First-principles data

Compound & Space group & Theory & Volume [Å³/atom] & measured \\
\hline
orthorhombic Zr$_{36}$Ni$_{11}$N$_{12}$Po & #25 & r²SCAN & 16 & - \\
NaCl-type rubidium hydride & - & r²SCAN+D4 & 26 & volume = 27.35 Å³/atom (298 K, diffraction) \\